Simulation summary

Calculations on K3AgGe4 (space group Pmmn) with DFT (r2SCAN) yield a magnetic moment per atom of 0.00 μ_B/atom.
Calculations on YMgS2 (space group R-3m) with r²SCAN+rVV10 yield a transparency bandwidth above the lowest plasmon energy of 0.00 eV, a width of the hyperbolic energy window of 0.67 eV, a metric chroma (C*) of 17, a CIE L* of 46, an a* (redness/greenness) of 16 and a CIELAB b* of 6.
With DFT (r2SCAN), we obtain for TiMnAs2 (space group P-3m1) a D_calc of 6.02 g cm⁻³, an energy above the lowest-energy combination of other phases of -25 meV per atom, a cohesion energy of 4.19 eV atom⁻¹ and a total density of states (TDOS) at E_F of 0.43 per eV per atom.
Calculations on NaLiS (space group P4/nmm) (temperature: 300, carriers: holes, doping: 19) with DFT (r2SCAN) yield an AMSET hole mobility along the second-best axis at 300 K of 7 cm²/Vs, a ratio of POP to total scattering rate for holes in the pristine crystal at T = 300 K of 96 %, an AMSET-calculated mobility at 300 K for a hole concentration of 10¹⁹ cm⁻³ of 7 cm²/Vs, an AMSET electrical conductivity at 300 K for a hole concentration of 10¹⁹ cm⁻³ of 11 S/cm, a dimensionless figure of merit at 300 K, optimized over hole concentration, for an assumed phonon thermal conductivity of 0.45 and a deformation potential E_def of the valence band of 2.6 eV.
Calculations on MnNi2Pt (space group P4/mmm) (transition: Curie) with PBE force theorem yield a Curie-Weiss temperature Θ_CW from force-theorem exchange parameters of 877 K, a spin-wave bandwidth (magnetic force theorem) of 154 meV and a spin-wave stiffness constant (magnetic force theorem) of 371 meV Å².
In the lab, ZnSe (P63mc) shows a band gap of 2.8 eV (wurtzite, 0 K, direct). Calculations on wurtzite zinc monoselenide (space group P6_3mc) with HSE03 yield a calculated smallest direct gap of 2.274 eV.
With DFT-PBEsol, we obtain for Pt2Be (space group Cmcm) a V/N of 12.6 Å^3/atom.
Calculations on GaBAs2 (space group P-4m2) with SCAN (remark: doubtful: the cell and its end members may not have kept one structure) yield an excess enthalpy over a mechanical mixture of F-43m GaAs and F-43m BAs of 197.6 meV per atom.
With PBEsol+D3(BJ), we obtain for substitutional C on the N site (site 6 of 8) in Zn4Si3GeN8 (space group P1) (on 1 of 16 sublattice sites) (remark: doubtful: it includes the strain energy of another functional's geometry) a substitutional energy of 4.52 eV.
Calculations on NaLi4 (space group I4/m) with isotropic Eliashberg theory in PBEsol yield an isotropic Eliashberg T_c of 0.0 K.
With DFT-PBEsol, we obtain for barium dichloride (space group Fm-3m) (in the SrCl2 lattice) an average nearest-neighbor distance of 2.990 Å and an average distance from the Ba site to its 8 nearest neighbors of 2.990 Å.
With DFT-PBEsol, we obtain for Sn5Si3 (space group P1) (biaxial ε_∥ = -1.6%, (001) plane) a calculated band gap of 0.00 eV.
Calculations on KCuThS3 (space group Cmcm) with DFT (r2SCAN) yield a D_calc of 4.75 g cm⁻³, an energy above the lowest-energy combination of other phases of -28 meV per atom and a cohesion energy of 4.95 eV atom⁻¹.
With DFT-PBE, we obtain for HfNb3C2Te4 (space group P-3m1) a D_calc of 7.65 g cm⁻³, an energy above the lowest-energy combination of other phases of 53 meV per atom, a cohesion energy of 5.85 eV atom⁻¹ and a total density of states (TDOS) at E_F of 0.62 per eV per atom.
Experimentally, BPO4 (I-4) at ambient pressure has a volume of 10.38 Å³/atom (diffraction). With MACE-MPA-0 (machine-learned potential), we obtain for cristobalite-type boron orthophosphate (space group I-4) (at a pressure of 8 GPa) a V/N of 9.7 Å^3/atom.
Calculations on V2Ga5 (space group P4/mbm) with DFT-PBE yield a shear elastic modulus of 77 GPa and a Young's modulus of elasticity of 189 GPa.
With HSE06 with spin-orbit coupling, we obtain for HIO3 (space group P212121) an energy gap E_g from the HSE06 hybrid functional with spin–orbit interaction of 4.40 eV, a VBM spin splitting (HSE06) of 43 meV, a HSE06 spin-splitting energy ΔE at the CBM of 373 meV, a valley splitting Δ_v of the valence band edge at the HSE06 level of 0.000 meV and a direct–fundamental bandgap difference ΔE_g in HSE06 with SOC of 0.17 eV.
With DFT-PBEsol, we obtain for hcp Cd (space group P63/mmc) (at 1 GPa) a lowest optical-branch frequency at the BZ center (negative for an imaginary mode) of 39.09 1/cm.
With r²SCAN+rVV10, we obtain for 1T-Ta2CS2 (space group P-3m1) a sliding energy barrier of 1.64 meV Å⁻².
Experimentally, MgGeO3 (Pbca) has a static permittivity of 6.8 (polycrystal, microwave dielectric measurement). Calculations on magnesium metagermanate (space group R32) with DFT-PBE yield a total (electronic + ionic) dielectric constant of 12.2.
Calculations on BaMgAsH (space group P3m1) with G0W0 with the Wannier-Mott model (from r²SCAN) yield a lowest G₀W₀-BSE excitation energy at Q = 0 of 3.25 eV.
With DFT (r2SCAN), we obtain for Gd3Si2H4 (space group Cmmm) an E_f of -0.76 eV atom⁻¹.
Calculations on LiNbMoO6 (space group R3) with DFT (r2SCAN) yield a D_calc of 4.59 g cm⁻³ and a cohesion energy of 5.86 eV atom⁻¹.
Calculations on TiRuAl2 (space group F-43m) with DFT-PBE yield a m_e* of 0.42 m_e.